According to HSE06, LiClO4·H2O in P1 has a theoretical least direct gap of 8.00 eV.
According to r²SCAN, lanthanum scandate (LaScO3) in Imma has a static permittivity of 38.3. Experimentally, LaScO3 (Pnma) has a static permittivity of 30 (298 K).
According to r2SCAN+rVV10, CsK4Bi2 in R-3m has an energy of formation of -0.50 eV per atom.
At the PET-OMAD-S (machine-learned potential) level, NiCu2Zn in P4/mmm (+3% uniaxial strain along [001]) shows a lowest optical phonon at the zone centre (negative if imaginary) of 157.6 cm⁻¹.
At the r2SCAN+rVV10 level, Eu2CuGaSn2 in P3m1 shows a bulk modulus of 46 GPa.
At the HSE06 level, Rb2TlTaS4 in I-42m shows a theoretical band gap of 3.40 eV.
At the r2SCAN+U level, Ni9O10 in C2/m shows a density of 6.38 g/cm³ and a states at Fermi level of 0.18 per eV per atom.
According to PBEsol, iron pyrite (FeS2) (under 10 GPa pressure) (remark: doubtful: the gap is so narrow that the bands may be inverted) has a hole mass (harmonic mean over directions) of 1.556 m_e.
At the evGW0 from PBE level, LiNbS2 in R3m shows a least direct gap by evGW0 of 1.97 eV.
According to r2SCAN+D4, NbMoO4 in C2/m has a largest atomic moment of 0.83 μB, a magnetisation of 0.00 T and a lead of parallel spins over the best other order of -72 meV per magnetic atom.
At the PBEsol level, Pt2Al3 in P-3m1 (under 5 GPa pressure) shows a resistivity times mean free path, ρλ (along c) of 27.17 10⁻¹⁶ Ω m².
According to r2SCAN, averaged at 300 K, 2H-tungsten diselenide has a mean hole mass of 0.84 mₑ. In the lab, WSe2 (1H monolayer, P63/mmc) shows a hole mass of 0.4 m_e (monolayer, doped, scanning SET compressibility).